First-principles data

## CaFeRuNi3 in P6/mmm, 2 + 2 superlattice
r²SCAN results
E_f: 0.02 eV atom⁻¹

## NaS4TiV in Cm
r²SCAN results
convex hull distance ΔE_hull: 0.0 meV per atom
cohesion energy: 4.60 eV atom⁻¹
density ρ: 2.92 g/cm^3

## antifluorite Mg2Si, (110) in-plane biaxial strain of -1.5%
PBEsol+D3(BJ) results
strain-induced change in total energy: 4.261 meV per atom
average in-plane stress (tensile positive): -2.262 GPa

## Ni2PrSn2 in I4/mmm
r²SCAN results
optical dielectric constant (real part, 633 nm): 4.7
absorptive part ε2 of the complex permittivity for 633 nm light: 8.8

## SeSnTe in P-3m1, (0001) in-plane biaxial strain of +3%
DFT-LDA results
remark: doubtful
DOS within ~0.2 eV of EF: 0.584 states/eV per atom
strain-induced change in total energy: 5.620 meV per atom

## Ca5TaN4F2 in Amm2, neutral N interstitial, 36-atom cell, from the pure elements
r²SCAN results
remark: doubtful: a missing or small moment may come from starting with too little spin, or none
ΔEf: -3.05 eV

## O3-type NaCrS2 in R-3m, at 600 K
r²SCAN results
κph: 4.2 W/(m·K)
lattice thermal conductivity κl in the absence of isotopic disorder: 4.3 W/(m·K)
κ_lat (grain size 100 nm): 3.7 W/(m·K)
phonon thermal diffusivity: 1.9 mm²/s
constant-volume heat capacity: 2.26 MJ/(m³ K)
specific-heat-weighted anharmonic phonon linewidth in percent of frequency: 2.7

## Cr2GaC MAX phase in P63/mmc, no spin
r²SCAN results
K0: 205 GPa
lab value: Cr2GaC (MAX phase, P63/mmc): bulk modulus = 188 GPa

## AgCu2Pd3 in P-3m1
SevenNet-0 (machine-learned potential) results
K0: 144 GPa

## H4N6 in Pcca
r2SCAN+rVV10 results
me* along a: 3.5 m₀
electron effective mass along the c axis: 4.7 m₀
me* along b: 5.6 m₀

## P-3m1 SrZn2P2(0001) on R-3m KHoS2(0001)
r2SCAN+rVV10 with HSE06 band edges results
remark: 4f levels left out
hole barrier from SrZn2P2 into KHoS2: -1.01 eV
electron barrier from KHoS2 into SrZn2P2: -2.74 eV

## Nb4RhS8 in P6_3/mmc
r²SCAN results
E_f: -1.22 eV atom⁻¹

## As2SeTe2 in P2_1/c
HSE results
calculated direct band gap: 1.61 eV

## Ba2OTe in P4/nmm
r²SCAN results
softest optical mode frequency at q = 0 (negative if unstable): 36.52 cm-1

## a-Zr0.7Y0.3O1.85 on a GaN substrate
r2SCAN with hybrid band edges results
remark: a learned potential made the glass; this method failed a lab check: barrier for electrons
ΔEc (barrier for electrons): 1.573 eV

## Al4CoPt2 (0001) surface in R-3m, film thickness 20.3 Å
HSE results
remark: doubtful: the average over energy may be far from the value at the Fermi level itself, and can even change the other way
DOS within ~0.2 eV of EF: 0.129 states/eV per atom

## YHfGa3 in Cmcm
r²SCAN results
ε2^inter(3 eV): 13
ε2^inter(5 eV): 11

## N4Y3Zr in Cmmm
r²SCAN results
G: 144 GPa
E-modulus: 345 GPa

## WRuPt4 in C2/m
r²SCAN results
EFG Vzz (W): 4.84 ×10²¹ V/m²
EFG asymmetry parameter η at the W site: 0.73
EFG Vzz (Ru): -2.40 ×10²¹ V/m²
Ru quadrupolar coupling constant CQ (absolute value): 26.6 MHz
max. NQR freq. (Ru): 7.55 MHz

## N3NbTiZr in I4mm
GGA-PBEsol results
remark: doubtful: it relaxed to a cell whose proportions differ from the given one's by over 8%
DOS within ~0.4 eV of EF: 0.438 states/eV per atom

## CsCuS in Cmcm
HSE results
calculated smallest direct gap: 2.778 eV
orientationally averaged effective hole mass (harmonic average): 0.718 m₀

## hexagonal Mn3Sn in P63/mmc
r²SCAN results
max. atomic moment: 3.90 μ_B
magnetization: 0.00 T
modulus of the electron spin polarization P(EF): 0.00 %
ferromagnetic stabilization energy relative to the lowest competing magnetic order: -37 meV per magnetic atom
lab value: ordered moment = 3 μB (hexagonal, AB-stacked breathing kagome, for Mn, neutron diffraction)

## LaMo2O8Sr in I-4, at T = 300 K
r2SCAN+U results
force from third-order IFCs as % of that from second-order IFCs at classical thermal displacements: 16
percentage contribution of four-phonon processes to the scattering of heat-carrying phonons: 4
percentage contribution of tunneling to thermal conductivity: 10

## Se in Cmme, at 3 GPa
optPBE-vdW results
calculated band gap: 0.16 eV
lab value: Se (gray, helical chains, P3121) at ambient pressure: band gap = 1.84 eV